Formula & Space group & Case & Theory & Remark & Result & measured \\
\hline
monoclinic MgWO4 & - & - & B3LYP & - & enthalpy of formation -2.66 eV per atom & formation enthalpy = -345.2 kcal/mol (298 K) \\
Sr4AsNTe & Cmcm & - & r2SCAN+rVV10 & - & compression modulus 46 GPa & - \\
La2MgScNi4Ga4 & C2/m & - & DFT-r2SCAN & - & N(E) within ~0.4 eV of EF 0.721 states/eV per atom; isotropic shear modulus μ (Hill approximation) 27.17 GPa; polycrystalline Young's modulus (Hill) 74.11 GPa; max. Γ phonon freq. (computed cell) 280.9 cm^-1; energy of mixing ΔE_mix (reference states: LaScNi2Ga2 and LaMgNi2Ga2, both in space group P-3m1) 12.21 meV per atom; Hill-averaged Poisson ratio 0.364 & - \\
BaAu2Si & I-42d & - & DFT-r2SCAN & - & plasmonic figure of merit −ε′/ε″ at 633 nm 0.32; solar energy absorption of an opaque layer 49 %; VLT (10 nm film) 45 %; spectral width of the hyperbolic regime 0.00 eV; interband ε2 averaged over 800–2500 nm 36 & - \\
Y2GaS & Cmcm & - & DFT-r2SCAN & - & volume 22.5 Å3/atom & - \\
Ag8In & I4/mmm & (100) face, top layer half a plane of Ag2In, then 3 Ag & DFT-r2SCAN & - & perpendicular relaxation of the outermost silver atoms away from the slab's central plane -0.20 Å; perpendicular relaxation of the outermost indium atoms away from the slab's central plane -0.06 Å & - \\
magnetite (Fe3O4) & - & - & DFT-r2SCAN & - & volume 10.8 Å3/atom & volume = 10.49 Å³/atom (diffraction) \\
YBiFe6(BO3)8 & P2 & - & r2SCAN+U & - & effective mass of electrons 43.00 mₑ & - \\
Pb/BP(001) interface & - & - & r2SCAN with HSE06 band edges & this method failed a lab check: a barrier's change between two contacts on one III–V crystal; this method failed a lab check: a barrier's change between two nitrides or other such compounds on Si or Ge & ΦBn 1.13 eV; ΦBp 0.82 eV & - \\
LaY2Ga6 & P-31m & neutral vacancy on the Ga sublattice, 27-atom host supercell & HSE12s & - & N(E) within ~0.4 eV of EF 0.443 states/eV per atom & - \\
NiAl(110) on KCl(001) (rock salt structure) & - & - & r2SCAN+rVV10 with HSE06 band edges & - & ΦBn 3.89 eV & - \\
PtIn8O8 & Fm-3m & - & r2SCAN shifted to the HSE06 gap & - & static refractive index n(0) 2.53; clamped-ion dielectric permittivity ε(∞) 6.41; real part of the complex refractive index at 589 nm 2.86; absorption threshold for vertical transitions at α = 1 μm⁻¹ 1.78 eV; computed E_onset − Eg 0.02 eV; absorption threshold for vertical transitions at α = 10 μm⁻¹ 2.81 eV & - \\
MgMnVF6 & P4_2nm & - & r2SCAN+U & - & high-frequency edge of the phonon DOS 557 cm^-1; highest zone-centre LO frequency 557 cm^-1; average phonon frequency ⟨ω⟩ 284 cm^-1; Debye temperature from the mean phonon frequency 546 K; width of the largest phonon bandgap 0 cm^-1; phonon zero-point energy EZP 52.9 meV per atom & - \\
BaAg2BiAs & P4/nmm & (100) surface, 9.4 Å film & DFT-HSE06 & doubtful: it includes the strain energy of another functional's geometry & surface energy 0.56 J/m2 & - \\
MoSeTe/ZrS2 van der Waals heterostructure & - & - & r2SCAN+rVV10 with HSE06 band edges & unreliable, as it has next to no gap; this method failed a lab check: barrier for holes & VBM of ZrS2 relative to MoSeTe -1.605 eV & - \\
Ni2PdAs & Cmcm & - & DFT-r2SCAN & metallic, and in good metals electrons carry most of the heat & B/G 3.89; longitudinal wave velocity 4.99 km s⁻¹; transverse wave speed cT 2.19 km s⁻¹; Debye sound velocity vD 2.47 km s⁻¹; Debye temperature 313 K; minimal lattice thermal conductivity (k_min) 0.95 W/(m K) & - \\